First-principles data

1. SrCaH$_4$, (010)-oriented film, ca. 14 Å thick, in the ordered crystal's own setting, outermost H sites occupied by Cl: HSE06 calculated band gap 4.22 eV
2. trigonal BeZnS$_2$ (space group P3m1), under uniaxial strain of +3% in the [0001] direction: WC calculated band gap 2.78 eV
3. orthorhombic LiLa$_4$AgO$_8$ (space group Cmmm): DD-r2SCANH with spin-orbit coupling calculated band gap 2.75 eV
4. LiBiS2 (space group C2/m): HSE06 calculated band gap 1.36 eV
5. triclinic (As$_4$S$_5$)(As$_4$S$_4$Cl$_2$) (space group P1): r2SCAN+D4 calculated band gap 2.04 eV
6. monoclinic LiBaI$_3$ (space group P2$_1$/m): HSE06 calculated band gap 4.12 eV
7. 2H-germanium carbide, under 4.5 GPa: HSE06 calculated band gap 3.30 eV
8. hexagonal V$_3$MoP$_4$ (space group P$\bar{6}$m2): r2SCAN calculated band gap 0.00 eV
9. monoclinic silver pyrosilicate (Ag$_6$Si$_2$O$_7$) (space group P2/c): DD-r2SCANH with spin-orbit coupling calculated band gap 1.95 eV
10. sinoite (disilicon dinitride oxide): LDA calculated band gap 5.01 eV
11. tetragonal AlBP$_2$ (space group P$\bar{4}$m2): HSE06@PBE calculated band gap 1.33 eV
12. orthorhombic K$_2$NaP (space group Cmcm): HSE06 calculated band gap 0.83 eV
13. cubic LaMg$_2$ (space group Fd$\bar{3}$m): SCAN calculated band gap 0.00 eV; vs experimental value: band gap = 0 eV (C15, a metal, no gap)
14. vacancy-ordered double perovskite Rb2SnBr6 (space group Fm-3m): evGW0 calculated band gap 3.51 eV
15. orthorhombic cesium tetrachloromercurate (Cs$_2$HgCl$_4$) (space group Ama2): HSE06 calculated band gap 4.44 eV
16. Cs2Pd3S4 (space group Fmmm): HSE06 calculated band gap 2.36 eV
17. NaVS2 (space group Cm): r2SCAN+rVV10 calculated band gap 0.40 eV
18. monoclinic TlC$_2$O$_2$ (space group C2/m): HSE06 calculated band gap 2.83 eV
19. alpha-PbO2-type SnO2 (space group Pbcn), (001) surface, 7.9 Å film: r2SCAN calculated band gap 1.12 eV; vs experimental value: SnO2 (Pbcn): band gap = 3.74 eV (film, optical transmission)
20. orthorhombic Na$_2$LiInAs$_2$ (space group Ibam): HSE06 calculated band gap 1.26 eV
21. tetragonal Pt$_2$SeI$_2$ (space group I$\bar{4}$m2): HSE06 calculated band gap 1.05 eV
22. rhombohedral Cs$_4$CaSb$_2$ (space group R$\bar{3}$m): PBE calculated band gap 0.07 eV
23. CuNiO2 (space group C2/c): r2SCAN calculated band gap 0.74 eV; vs experimental value: CuNiO2 (phase not stated): band gap = 2.4 eV (sol-gel film, grain size 115 nm)
24. orthorhombic TiPtSi (space group Pnma): PBEsol calculated band gap 0.00 eV